First-principles data

| Formula | Symmetry | Case | experiment | Method | Result |
|---|---|---|---|---|---|
| As1 Cd4 Cs2 K2 P3 | Cm, No. 8 | - | - | PBEsol | calculated E_g 0.17 eV |
| Al14 Mg3 O24 | Cm, No. 8 | nitrogen-for-oxygen substitution, 2a (0.92, 0, 0.3) | - | r²SCAN with HSE06 band edges | charge-state transition level (-/0) referenced to the VBM 1.73 eV; charge-state transition level (-/0) under the CBM 4.71 eV |
| MnRhSe2 | Pmm2 | - | - | r²SCAN+rVV10 | DOS at the Fermi level 0.74 per eV per atom |
| Be2SiO4 | R-3 | - | band gap 8.5 eV (single crystal, 300 K, estimate from VUV reflection and luminescence excitation spectra) | r2SCAN | calculated E_g (direct) 6.74 eV |